Computed values

At the DFT-r2SCAN level, RbMgH<sub>2</sub>F (P4/mmm, no. 123) shows an atomic volume of 13.6 A^3/atom.
At the DFT-r2SCAN level, AuTi<sub>4</sub>N<sub>3</sub> (gold titanium nitride) (P6<sub>3</sub>/mmc, no. 194) shows an atomic volume of 11.4 A^3/atom.
According to r2SCAN+rVV10, beta-sodium disulphide has an atomic volume of 21.4 A^3/atom. Experiment gives Na2S2 (R-3m) a volume of 26.23 Å³/atom (diffraction).
According to DFT-HSE06, BaIrAsO<sub>6</sub> (P312, no. 149) has an atomic volume of 14.3 A^3/atom.
According to PET-MAD-S 1.6 (machine-learned potential), Cs3RbBr4 (Im-3m) has an atomic volume of 39.4 A^3/atom.
According to DFT (LDA), CuBS2 (I-42d) has an atomic volume of 13.4 A^3/atom.
At the MACE-MPA-0 (machine-learned potential) level, Ba<sub>2</sub>SrAu<sub>3</sub>O<sub>6</sub> (barium strontium gold oxide) (C2/m, no. 12) shows an atomic volume of 22.6 A^3/atom.
According to DFT (LDA), TiRuCoGa (F-43m) has an atomic volume of 12.5 A^3/atom.
At the DFT (LDA) level, CdSnZn<sub>2</sub>Te<sub>4</sub> (cadmium tin zinc telluride) (I-4, no. 82) (uniaxial strain ε = +1.5% along [001]) shows an atomic volume of 31.8 A^3/atom.
According to DFT-HSE06, the Nb-Mo-Cu compound NbMo<sub>2</sub>Cu (Ama2, no. 40) has an atomic volume of 15.1 A^3/atom.
At the DFT-r2SCAN level, wurtzite zinc telluride shows an atomic volume of 28.6 A^3/atom. When it is measured, the volume is 27.59 Å³/atom (diffraction).
At the DFT-r2SCAN level, hcp rhenium (P6<sub>3</sub>/mmc, no. 194) shows an atomic volume of 14.7 A^3/atom. When it is measured, the volume is 14.71 Å³/atom (diffraction).
At the DFT-r2SCAN level, LaCu<sub>9</sub>Si<sub>4</sub> (lanthanum copper silicide) (I4/mcm, no. 140) shows an atomic volume of 13.4 A^3/atom.
According to r2SCAN+U, CaBiNiO(PO<sub>4</sub>)<sub>2</sub> (Pnma, no. 62) has an atomic volume of 12.8 A^3/atom.
At the HSE06+D3 level, Kr (krypton) (Fm-3m, no. 225) (under 4 GPa) shows an atomic volume of 33.6 A^3/atom.
At the rev-vdW-DF2 level, PtNO<sub>2</sub>F<sub>6</sub> (Cmmm, no. 65) (under 6 GPa) shows an atomic volume of 11.1 A^3/atom.
At the DFT-HSE06 level, YTi2Fe3 (P4/mmm) shows an atomic volume of 14.3 A^3/atom.
At the DFT (LDA) level, ordered AlP<sub>0.5</sub>As<sub>0.25</sub>Sb<sub>0.25</sub> (Amm2, no. 38) (-1.5% (001) biaxial strain) shows an atomic volume of 22.2 A^3/atom.
At the MACE-MPA-0 (machine-learned potential) level, Mn<sub>4</sub>AlFeCo<sub>2</sub>C<sub>8</sub> (C2, no. 5) shows an atomic volume of 9.6 A^3/atom.
According to r2SCAN+U, Ba<sub>2</sub>PuTiO<sub>6</sub> (barium plutonium titanium oxide) (Fm-3m, no. 225) has an atomic volume of 14.8 A^3/atom.
According to DFT-r2SCAN, Ba3MgSn2O9 (P-3m1) has an atomic volume of 14.1 A^3/atom.
According to DFT-r2SCAN, InNbF<sub>6</sub> (indium niobium fluoride) (Fm-3m, no. 225) has an atomic volume of 25.6 A^3/atom.
At the r2SCAN+rVV10 level, ordered Rb<sub>0.5</sub>Na<sub>0.5</sub>PbAs (P3m1, no. 156) shows an atomic volume of 31.2 A^3/atom.
According to DFT-r2SCAN, the W-Cr compound W<sub>4</sub>Cr<sub>9</sub> (R-3m, no. 166) has an atomic volume of 13.0 A^3/atom.